Simulation summary

| Formula | Space group | Case | experiment | Theory | Volume per atom [A^3/atom] |
|---|---|---|---|---|---|
| H2CdO2 | P-3m1 | +1% (0001) biaxial strain | unstrained H2CdO2 (Cm): volume 9.85 Å³/atom (diffraction) | PBE+D3(BJ) | 10.0 |
| Cs2TeI2Cl4 | I4/mmm | - | - | r2SCAN+rVV10 | 35.8 |
| FeSiSe | Pmn2_1 | - | - | DFT-r2SCAN | 14.6 |
| NH4VO3 | Pbcm | - | - | r2SCAN+rVV10 | 9.0 |
| Bi2O2Te (bismuth oxytelluride) | I4/mmm | - | - | r2SCAN+rVV10 | 20.0 |
| ZnGeN2 (zinc germanium nitride) | R-3m | -1.2% (0001) biaxial strain | unstrained ZnGeN2 (Pna21): volume 11.40 Å³/atom (diffraction) | PET-MAD-S 1.6+D3(BJ) (machine-learned potential) | 9.2 |
| ordered Li2CuSb0.5As0.5 | P-4m2 | - | - | DFT-r2SCAN | 14.3 |
| B2 NiGa | Pm-3m | - | volume 12.02 Å³/atom (diffraction) | DFT (LDA) | 11.6 |